Simulation summary

At the DFT (r2SCAN) level, BaZn<sub>3</sub>(BO<sub>3</sub>)<sub>2</sub>F<sub>2</sub> [No. 147] shows a volume of 11.4 Å³/atom.

According to DFT (r2SCAN), NiIr [No. 166] has a states at the Fermi level per eV per atom of its element (Ni 3d) of 1.17 and a states at the Fermi level per eV per atom of its element (Ir 5d) of 0.89.

According to DFT (r2SCAN), Sr2LaIrO6 [R-3] (at 300 K) has a lattice thermal conductivity within one 100 nm grain (a) of 1.8 W/(m K), a lattice thermal conductivity within one 100 nm grain (b) of 1.8 W/(m K) and a lattice thermal conductivity within one 100 nm grain (c) of 1.4 W/(m K).

According to Boltzmann equation in r²SCAN, LiAlWSiN<sub>4</sub> [No. 160] (temperature: 300) has a mean lattice thermal conductivity in r2SCAN at 300 K of 104.2 W/(m K), a mean width of the phonons, as a share of their frequency, at 300 K by the Boltzmann equation in r2SCAN of 0.30 % and a share of the lattice thermal conductivity that is tunnelling between modes at 300 K by the Boltzmann equation in r2SCAN of 0.18 %.

According to DFT (r2SCAN), Zr<sub>2</sub>Fe<sub>21</sub>B<sub>6</sub> [No. 225] has a mean Bader charge (Zr) of 1.47 e, a mean Bader charge (Fe) of 0.13 e and a mean Bader charge (B) of -0.93 e.

According to PBEsol + SOC, ZrTa<sub>2</sub>N [No. 129] has a plasma energy of 4.3 eV, a root mean square Fermi speed of 0.41 ×10⁶ m/s, a states of both spins at Fermi level of 0.62 per eV per atom, an electron phonon coupling lambda of 0.48, a transport electron phonon coupling of 0.53 and a phonon energy below which half of the transport coupling lies of 15 meV.

At the DFT (r2SCAN) level, Rb<sub>2</sub>Se<sub>2</sub>O<sub>7</sub> [No. 15] shows a nearest neighbours (Se–O) of 1.61 Å and a nearest neighbours (Rb–O) of 2.87 Å.

According to r²SCAN+rVV10, SrMgAsI [R-3m] has a mean electron mass of 0.44 m_e.

At the r²SCAN+rVV10 level, NaPbYBr<sub>6</sub> [No. 163] shows a mean electron mass of 1.00 m_e.

According to r²SCAN with HSE06 band edges, a largely disordered Ni<sub>3</sub>Lu electrode on a-Al<sub>2</sub>O<sub>3</sub>, interfacial oxygen 7 nm⁻² (remark: a learned potential made the glass; doubtful) has a hole barrier of 4.381 eV.

According to r²SCAN with HSE06 band edges, a vanadium self-interstitial in dreyerite (BiVO<sub>4</sub>) (remark: further charges may be stable) has an emission width at 300 K (electron capture at charge +4) of 0.57 eV.

At the DFT (r2SCAN) level, Ca<sub>5</sub>In<sub>4</sub>Ge [No. 123] shows a mean Bader basin volume (Ca) of 15.3 Å³, a mean Bader basin volume (In) of 40.2 Å³ and a mean Bader basin volume (Ge) of 36.3 Å³.

According to DFT (r2SCAN), Ti5Rh4Ir [P4/mmm] has a shear modulus of 66.8 GPa, a Young's modulus of 181 GPa, a Poisson ratio of 0.35, a density of 9.48 g/cm³, a hydrostatic bulk modulus of 203 GPa and a universal anisotropy index of 0.26.

According to r²SCAN+U, TlNp<sub>6</sub>O<sub>18</sub> [No. 1] has an energy above hull of 16 meV/atom and a density of 7.00 g/cm³.

In the lab, TaS2 (P63/mmc) shows a density of 6.86 g/cm³ (hexagonal). In the lab, TaS2 (phase not stated) shows a cohesive energy of 5.87 eV per atom. According to DFT (r2SCAN), TaS<sub>2</sub> [No. 194] has a density of 6.61 g/cm³, an energy above competing phases of -20 meV/atom, a cohesive energy of 5.82 eV/atom and a states at Fermi level of 0.55 per eV per atom.

According to HSE06 + SOC, holes in La2Ti2O7 [P21] (remark: The holes are so heavy that they may hop rather than move in bands, which the calculation assumes) has a Seebeck coefficient at 300 K (doping 1e+18 per cm³) of 683 μV/K, a Seebeck coefficient at 300 K (doping 1e+19 per cm³) of 485 μV/K, a Seebeck coefficient at 300 K (doping 1e+20 per cm³) of 290 μV/K and a Seebeck coefficient at 300 K (doping 1e+21 per cm³) of 111 μV/K.

At the DFT (r2SCAN) level, Sc<sub>2</sub>Ir<sub>3</sub>Si [No. 166] shows a states at Fermi level with spin-orbit coupling of 0.61 per eV per atom and a cohesive energy with spin-orbit coupling of 6.35 eV/atom.

Experimentally, unstrained SnO2 (rutile, P42/mnm) has a band gap of 3.8 eV (powder, UV-vis-NIR diffuse reflectance). According to DFT (PBEsol), rutile SnO2 [P42/mnm] (+1.5% biaxial strain in the (100) plane, other dimensions held) has a calculated smallest direct gap of 0.542 eV.

At the r²SCAN+U level, CrTi<sub>5</sub>(PO<sub>4</sub>)<sub>6</sub> [No. 1] shows an energy above hull of 46 meV/atom and a density of 3.25 g/cm³.

According to DFT (r2SCAN), ScHf<sub>3</sub>S<sub>6</sub> [No. 12] has a volume of 20.0 Å³/atom.

At the r²SCAN+D4+SOC level, Ag<sub>4</sub>Zn<sub>4</sub>Al<sub>3</sub>GaTe<sub>12</sub> [No. 1] shows a mean electron mass of 0.13 m_e.

According to HSE06 + SOC, holes in CaAgAs [P-62m] has a Seebeck coefficient at 900 K (doping 1e+18 per cm³) of 25 μV/K, a Seebeck coefficient at 900 K (doping 1e+19 per cm³) of 86 μV/K and a Seebeck coefficient at 900 K (doping 1e+20 per cm³) of 88 μV/K.

According to r²SCAN+rVV10 with HSE06 band edges, tin-site aluminum (Al<sub>Sn</sub>) in Mg<sub>2</sub>Sn<sub>2</sub>As<sub>3</sub>P [No. 5] (defect formation energy minimized over growth conditions) has a formation energy with Fermi level at valence band top (charge 0) of 1.43 eV and a formation energy with Fermi level at valence band top (charge -1) of 1.47 eV.

According to r²SCAN+rVV10, C<sub>22</sub>H<sub>24</sub>CuN<sub>4</sub>O<sub>4</sub> [No. 2] has a mean spins with what they induce (Cu) of 1 μB.

At the DFT (PBEsol) level, TiNb<sub>4</sub> [No. 87] shows a density of states within about 0.2 eV of the Fermi level of 1.578 states/eV per atom.

At the r²SCAN+rVV10 shifted to the HSE06 gap level, C5H9DyN2O8 [C222_1, #20] shows a refractive index at long wavelengths of 1.59, an electronic permittivity of 2.52, a refractive index at 589 nm of 1.61, a birefringence at long wavelengths of 0.061, a birefringence at 589 nm of 0.062 and a Abbe number of 51.

At the hybrid DFT (HSE06) level, a defect pair of zirconium-site tantalum and oxygen-site chlorine (Ta<sub>Zr</sub>–Cl<sub>O</sub>) in monoclinic ZrO<sub>2</sub> [No. 14] (remark: the host may rearrange around Cl_O(+3)) shows a binding energy (positive if they attract) (Fermi level at the host's own trapped hole's level) of -0.54 eV.

At the r²SCAN+U and HSE06 level, CeBr3 [P63/m] shows a static permittivity of 10.5.

At the r²SCAN shifted to the HSE06 gap level, MgGeSe<sub>2</sub> [No. 164] shows a refractive index at long wavelengths of 3.43, an electronic permittivity of 11.7, a refractive index at 589 nm of 4.17, a birefringence at long wavelengths of 0.135, a birefringence at 589 nm of 0.059 and an onset of direct absorption at 1 per μm of 1.74 eV.

At the DFT (r2SCAN) level, CoNi3Sn2 [P-3m1] (-1.2% biaxial strain in the (0001) plane) shows a strain normal to the (0001) plane of 0.650 %.

According to r²SCAN+U shifted to the HSE06 gap, Ba2AlMoO6 [I4/mmm] has a calculated onset above band gap of 1.73 eV, an onset of direct absorption at 10 per μm of 3.20 eV, a direct absorption at 589 nm of 0.17 per μm and an efficiency of an ideal solar cell 0.5 μm thick by direct absorption of 3.5 %.

According to DFT (r2SCAN), Ca<sub>2</sub>Pd<sub>3</sub>O<sub>8</sub> [No. 12] has a rms displacement along one axis at 298 K (Ca) of 0.079 Å, a rms displacement along one axis at 298 K (Pd) of 0.062 Å and a rms displacement along one axis at 298 K (O) of 0.082 Å.